Calculations on trigonal In₂Ge₂S₅ [P3̄m1] with r²SCAN+rVV10 yield a bulk modulus of 46 GPa.

With r²SCAN, we obtain for monoclinic AuPd₈Fe₂ [C2/m] a bulk modulus of 176 GPa.

Calculations on tetragonal ordered YAs₀.₈P₀.₂ [I4/m] with r²SCAN yield a bulk modulus of 83 GPa.

Calculations on trigonal TiHfN [P3m1] with r²SCAN yield a bulk modulus of 174 GPa.

Calculations on rhombohedral gold oxychloride (AuOCl) [R3̄] with r²SCAN yield a bulk modulus of 54 GPa.

Calculations on orthorhombic TiScGe₄ [Amm2] with PBEsol yield a bulk modulus of 103 GPa.

Calculations on BiSnIrO6 [P-31c] with r²SCAN yield a bulk modulus of 136 GPa.

Calculations on orthorhombic Lu₂BaS₄ [Pnma] with r²SCAN yield a bulk modulus of 68 GPa.

Calculations on rhombohedral Zr₂ScBaN₄ [R3̄m] with r²SCAN yield a bulk modulus of 178 GPa.

Calculations on orthorhombic Ga₃P₂As [Imm2] with r²SCAN yield a bulk modulus of 84 GPa.

With r²SCAN, we obtain for Sc4Se2S [Cmmm] a bulk modulus of 78 GPa.

Calculations on monoclinic Ta₂Y₅O₁₂ [C2/m] with r²SCAN yield a bulk modulus of 164 GPa.

With r²SCAN+U, we obtain for Li-aegirine (FeLiSi₂O₆) [C2/c] a bulk modulus of 120 GPa.

Calculations on orthorhombic ordered MgP₀.₅As₁.₅ [Cmc2₁] with r²SCAN yield a bulk modulus of 56 GPa.

Calculations on triclinic Rb₂U₃O₂₀I₄ [P1̄] with r²SCAN yield a bulk modulus of 22 GPa.

Calculations on In4Se5S [C2/m] with r²SCAN+rVV10 yield a bulk modulus of 49 GPa.

With r²SCAN, we obtain for rhombohedral Rh₂Sm₃ [R3̄] a bulk modulus of 71 GPa.

With r²SCAN, we obtain for orthorhombic AgMg₃La₂ [Pmm2] a bulk modulus of 38 GPa.

With r²SCAN, we obtain for rhombohedral Mn₃WHf₂ [R3̄m] a bulk modulus of 172 GPa.

Calculations on vacancy-ordered double perovskite cesium hexabromoplatinate with r²SCAN yield a bulk modulus of 12 GPa.

With r²SCAN+rVV10, we obtain for triclinic C₂H₁₂Cl₂N₈O₁₀Sr [P1̄] a bulk modulus of 22 GPa.

Calculations on rhombohedral BiRh₄Mg₃ [R3̄m] with r²SCAN yield a bulk modulus of 138 GPa.

Calculations on monoclinic Au₂Pd₃Mg₄ [C2/m] with r²SCAN yield a bulk modulus of 107 GPa.

With r²SCAN, we obtain for trigonal SnAlSbO₆ [P312] a bulk modulus of 215 GPa.

Calculations on Fe8NH [P4/mmm] with r²SCAN yield a bulk modulus of 178 GPa.

With r²SCAN, we obtain for orthorhombic KGe₂N₃ [Cmc2₁] a bulk modulus of 157 GPa.

Calculations on Y2H4S [R-3m] with r²SCAN yield a bulk modulus of 91 GPa.

Calculations on tetragonal Ga₃Pt₄Ca₂Ge [P4̄m2] with r²SCAN yield a bulk modulus of 121 GPa.

With r²SCAN+rVV10, we obtain for orthorhombic AlSr₃Sb₃ [Cmce] a bulk modulus of 39 GPa. In experiments on AlSr3Sb3 (Cmce), the bulk modulus is 34.2 GPa (speed of sound).

With r²SCAN, we obtain for tetragonal CuPtHf [I4mm] a bulk modulus of 181 GPa.

With r²SCAN, we obtain for δ-WN [P-6m2] a bulk modulus of 402 GPa. Experimentally, it has a bulk modulus of 342 GPa (powder, hydrostatic volume compression).

With rVV10, we obtain for monoclinic PoTeSe₄ [P2/m] a bulk modulus of 33 GPa.